Calculated properties

[HSE06 + spin-orbit coupling] SnSr2 in No. 62, electrons as charge carriers: highest power factor over relaxation time (with a coefficient of at least 100 microvolt per K, 300 K) = 3.4 ×10¹⁰ W/(m K² s)
[r2SCAN+rVV10] C12H10CuN6S2 in C2/c: mean Bader charge (Cu) = 1.16 e, mean Bader charge (C) = 0.35 e, mean Bader charge (N) = -1.34 e, mean Bader charge (H) = 0.23 e, mean Bader charge (S) = 0.19 e
[DFT (PBEsol)] HfP6Sc3Zr2 in No. 12: longitudinal speed of sound in a polycrystal = 6.562 km/s, transverse speed of sound in a polycrystal = 3.812 km/s, elastic Debye temperature = 482.0 K
[r2SCAN+rVV10] cesium tetrathioantimonate in No. 62: distance to the next valence band = 0.00 eV
[rev-vdW-DF2] BiSnTe3 in No. 11: calculated band gap = 0.00 eV
[r2SCAN+rVV10] AgSe4Sr2Y in No. 10: field gradient Vzz (Ag) = 3.29 ×10²¹ V/m², field gradient's asymmetry (Ag) = 0.08, field gradient Vzz (Y) = -3.24 ×10²¹ V/m², field gradient's asymmetry (Y) = 0.50
[DFT (PBEsol)] Ti2MoSn in P4/mmm: resistivity times mean free path, ρλ (mean over directions) = 16.59 10⁻¹⁶ Ω m², resistivity times mean free path, ρλ (in the basal plane) = 19.38 10⁻¹⁶ Ω m², resistivity times mean free path, ρλ (along c) = 12.89 10⁻¹⁶ Ω m², Poisson's ratio (Hill average) = 0.314, longitudinal speed of sound in a polycrystal = 5.565 km/s, transverse speed of sound in a polycrystal = 2.899 km/s
[DFT (r2SCAN)] OS3Si2 in No. 5, (010) plane strained biaxially by +3%: lowest optical phonon at the zone centre (negative if imaginary) = 101.4 cm⁻¹
[DFT (r2SCAN)] NiAs-type TiAs in P63/mmc, (10-11) surface, ending in half a plane of Ti over As: tensile surface stress averaged over directions = -0.2 N/m
[DFT (r2SCAN)] CP3Sc8Te3 in No. 166: mean Bader charge (Sc) = 1.60 e, mean Bader charge (C) = -2.40 e, mean Bader charge (P) = -2.06 e, mean Bader charge (Te) = -1.41 e
[r2SCAN on a learned potential's paths] polar orthorhombic zirconia, oxygen vacancy (V_O) diffusion, ion charge: -2, path: the easiest: migration barrier = 0.62 eV
[r2SCAN + spin-orbit coupling] As2TeSe2 in C2/m (remark: The undoped crystal's own electrons and holes change the coefficient by 10 μV/K or more up to 10¹⁸ per cm³ at 600 K and up to 10¹⁹ at 900 K, and the second set's often at heavier doping and lower temperature too. Those values, of which some even have their sign reversed, hang on the gap, and on giving electrons and holes the same relaxation time. r2SCAN usually makes a gap too narrow. HSE06 gives these bands a gap of 0.91 eV): undoped conductivity over relaxation time (600 K) = 0.014 ×10¹⁸ per Ω m s, undoped conductivity over relaxation time (900 K) = 0.23 ×10¹⁸ per Ω m s
[DFT (r2SCAN)] RuIrGa2 in P4/mmm: states at the Fermi level = 0.26 per eV per atom
[HSE06 + spin-orbit coupling] Hf2TlC in P63/mmc: undoped Seebeck coefficient with scattering by density of states (300 K) = -14 μV/K, undoped Seebeck coefficient with scattering by density of states (900 K) = -22 μV/K
[r2SCAN+rVV10] Ag2Cl6Zr in No. 148: calculated least direct gap = 3.04 eV
[hybrid DFT (HSE06)] non-crystalline Se63Ge37 (remark: a learned potential made the glass): calculated gap without tail states = 2.160 eV
[DFT (r2SCAN)] Hf2NSn2Y2 in No. 139, tin-119 Mössbauer spectra: isomer shift against CaSnO3 or SnO2 (Sn) = 1.73 mm/s, quadrupole splitting (Sn) = 0.21 mm/s, field gradient Vzz (Sn) = -2.56 ×10²¹ V/m², field gradient's asymmetry (Sn) = 0.00
[DD-r2SCANH with spin-orbit coupling] KAsSe2 in Cc, on the r2SCAN+rVV10 structure: calculated band gap = 2.74 eV
[DFT (r2SCAN)] Ca6Pt5 in No. 71: density = 8.06 g/cm³, energy above competing phases = 38 meV/atom, cohesive energy = 4.62 eV/atom, states at Fermi level = 0.28 per eV per atom
[r2SCAN+U+rVV10] I2OV in No. 71: volume = 25.2 Å³/atom
[DFT-LDA] InMnPd2 in No. 225: volume = 15.1 Å³/atom
[DFT (r2SCAN)] CuP3Si2 in No. 9: shear modulus = 66 GPa, Young's modulus = 164 GPa
[r2SCAN+rVV10] C5H4IN2O2Rh in P21/c: energy above hull = 244 meV/atom, cohesive energy = 4.95 eV/atom, density = 2.73 g/cm³, formation energy with spin-orbit coupling = -0.249 eV/atom
[DFT (PBEsol)] BaCa2Mg in P4/mmm: lowest optical phonon at the zone centre (negative if imaginary) = 56.41 cm⁻¹, resistivity from phonons at 300 K (in the basal plane) = 53.84 μΩ cm, resistivity from phonons at 300 K (along c) = 67.38 μΩ cm, electron-phonon coupling constant λ = 0.729, electrons' mean free path at 300 K = 4.420 nm
[r2SCAN+rVV10 shifted to the HSE06 gap] C17H11CoN3O4 in No. 7: refractive index at long wavelengths = 1.80, electronic permittivity = 3.23, refractive index at 589 nm = 1.85, birefringence at long wavelengths = 0.214, birefringence at 589 nm = 0.244, Abbe number = 20
[r2SCAN+rVV10] B1 NaI(110) on top of tetragonal SnO2(110), coincidence cell 2: work of separation = 0.515 J/m², shortest distance across = 2.25 Å, interface dipole = -1.13 eV
[DFT (r2SCAN)] N2NbSc in No. 194, NM calculation: calculated least direct gap = 0.06 eV
[r2SCAN+rVV10] CsTl3Br4 in Cmmm: electron mass (along c) = 0.30 m_e, electron mass (along a) = 0.31 m_e, electron mass (along b) = 1.3 m_e
[TM] GeMg3S4 in No. 121, fixed Mg3GeSe4 cell: calculated band gap = 1.65 eV
[DFT (r2SCAN)] BNiPd in No. 43: width of hyperbolic range = 0.00 eV, mean interband ε2 from 800 to 2500 nm = 40
[WC] InLaS2 in No. 166, (0001) plane strained biaxially by -1.5%: calculated band gap = 1.49 eV
[DFT (r2SCAN)] NiPt in No. 12: site moments (Ni) = 0.95 μB, site moments (Pt) = 0.39 μB; vs expt.: Ni0.5Pt0.5 (alloy, Fm-3m): ordered moment = 0.28 μB (for Ni, magnetic diffuse neutron scattering), ordered moment = 0.17 μB (for Pt, magnetic diffuse neutron scattering)